Calculated properties

We ran r2SCAN+rVV10 on Ag2CuSbSe4 (space group I-4) and found that its mass per unit volume is 5.87 g/cm³, its energy relative to competing phases is 36 meV atom⁻¹ and its atomization energy per atom is 3.16 eV per atom.
When orthorhombic LaErTe3 (space group Cmcm) is calculated with r2SCAN+rVV10, the nearest-neighbour bond length d(Er–Te) is 2.95 angstrom and the nearest-neighbour bond length d(La–Te) is 3.19 angstrom.
We ran r2SCAN meta-GGA on trigonal SrYPd2Ga2 (space group P-3m1) and found that its Ga 4p PDOS per atom integrated over occupied states is 2.4 and its occupied Ga 4p band center relative to the Fermi level is -2.13 eV.
We ran r2SCAN meta-GGA on V_{O}⁰ in tetragonal CuIr2O6 (space group P4_2/mnm) (Wyckoff position 4f at (0.31, 0.31, 0), in the O-rich limit) and found that its defect formation enthalpy ΔHf is 2.9 eV.
When monoclinic InHOSe (space group P2_1/m) is calculated with DFT (PBEsol), the cell volume per atom is 17 A^3/atom.
We ran r2SCAN meta-GGA on monoclinic SrAg2SiSTe3 (space group Cm) and found that its lowest ω_opt(Γ) (< 0 if imaginary) is 12.68 cm^-1.
We ran r2SCAN meta-GGA on L12 ZrRh3 (space group Pm-3m) and found that its cell volume per atom is 15 A^3/atom. As measured, it has a volume of 14.68 Å³/atom (diffraction).
When monoclinic RbFeSe2 (space group C2/c) is calculated with r2SCAN+rVV10, the electron density-of-states effective mass is 4.6 m_e, the effective density of states for electrons at room temperature is 2.5e+20 per cm³, the spacing of the two lowest conduction bands in the spin channel of the CBM is 0.03 eV, the hole effective mass is 1.1 m_e, the m*_DOS,h is 1.7 m_e and the effective valence band density of states (300 K) is 5.8e+19 per cm³.
We ran r2SCAN with spin–orbit coupling on electron carriers in tetragonal AgPN2 (space group I-42d) and found that its Seebeck coefficient at 900 K and a carrier concentration of 1e+18 cm⁻³ is -544 uV/K, its Seebeck coefficient at 900 K and a carrier concentration of 1e+19 cm⁻³ is -348 uV/K and its Seebeck coefficient at 900 K and a carrier concentration of 1e+20 cm⁻³ is -165 uV/K.
We ran DFT (PBEsol) on Re_{Co} in Heusler MnCo2Si (1/16 substitution) and found that its lattice parameter along the a axis is 5.588 angstrom, its mean dopant-site bond length (CN = 8) is 2.479 angstrom and its atomic volume change ΔΩ/Ω0 is 1.515 %.
We ran HSE06 with spin–orbit coupling on holes in TlLuS2 (space group R-3m) and found that its maximum S²σ/τ at room temperature is 3.2 ×10¹⁰ W/(m K² s), its maximum S²σ/τ at 600 K is 8.3 ×10¹⁰ W/(m K² s) and its maximum S²σ/τ at 900 K is 15 ×10¹⁰ W/(m K² s).
We ran r2SCAN meta-GGA on NaCoVSe3 (space group P21/m) and found that its product of resistivity and electron mean free path along the least favourable axis is 532 ×10⁻¹⁶ Ω m² and its transport spin polarization Pt is 60 %.
We ran r2SCAN meta-GGA on monoclinic Y2Ir2Ga (space group C2/c) and found that its interband contribution to ε2 at 3 eV is 14 and its interband contribution to ε2 at 5 eV is 7.2.
We ran r2SCAN+rVV10 on Ag (001)/tungsten carbide-type MoC (10−10) and found that its W_sep is 2.41 J/m², its min(W_sep, 2γ_metal) is 2.41 J/m², its equilibrium contact angle is 31 deg and its separation between the metal and substrate slabs is 2.04 angstrom.
We ran r2SCAN meta-GGA on Ti15VO24 (space group P1) and found that its ΔEf is -3.1 eV per atom.
We ran revPBE+D3 on ω-tungsten diboride and found that its isotropic shear modulus is 245 GPa, its isotropic Young's modulus is 594 GPa, its polycrystalline Poisson's ratio ν is 0.212, its C11 is 636 GPa, its C12 is 154 GPa and its C13 is 201 GPa.
We ran r2SCAN+DMFT at 600 K with a fixed double counting, paramagnetic, with an assumed rate for phonons on cubic LiMnCu6 (space group Fm-3m) (double counting: fixed, bands: r2scan, kelvin: 600) and found that its DMFT resistivity at 600 K is 62 μΩ-cm and its Seebeck coefficient S at T = 600 K from dynamical mean-field theory is 45 uV/K.
When V_{Ga}⁰ in orthorhombic ScNiGa2 (space group Cmcm) (Ga-rich growth conditions) is calculated with r2SCAN meta-GGA, the formation energy of the unrelaxed defect is 2.63 eV and the change in total magnetic moment is 0.0 μB.
We ran DFT (PBEsol) on tetragonal Pb3SnSeTe3 (space group P4/mmm) (under biaxial strain of +3% in the (001) plane, other dimensions fixed) and found that its lowest ω_opt(Γ) (< 0 if imaginary) is -58.40 cm^-1.
When tetragonal magnesium titanate (space group I4/mcm) is calculated with r2SCAN meta-GGA (remark: has imaginary modes), the softest phonon mode frequency (negative if unstable) is -268 cm^-1, the highest phonon frequency ω_max is 975 cm^-1 and the highest zone-center longitudinal optical phonon frequency is 975 cm^-1.
When tetragonal Mo3Rh2Pt (space group P4/mmm) is calculated with HSE06 hybrid DFT, the lowest ω_opt(Γ) (< 0 if imaginary) is 88.95 cm^-1.
When triclinic C11H8Fe2O7Te2 (space group P-1) is calculated with r2SCAN+rVV10, the hull distance is 333 meV atom⁻¹, the atomization energy per atom is 4.99 eV per atom, the mass per unit volume is 2.71 g/cm³ and the formation energy with SOC is -0.382 eV per atom.
When tetragonal Ca4In3Sn (space group P4/mmm) is calculated with r2SCAN meta-GGA, the real part of the dielectric function at 633 nm is -11 and the imaginary part of the dielectric function at 633 nm is 9.5.
We ran r2SCAN meta-GGA on hexagonal MnPdAs (space group P-62m) (remark: without LO-TO splitting) and found that its ω_max(Γ) is 223 cm^-1.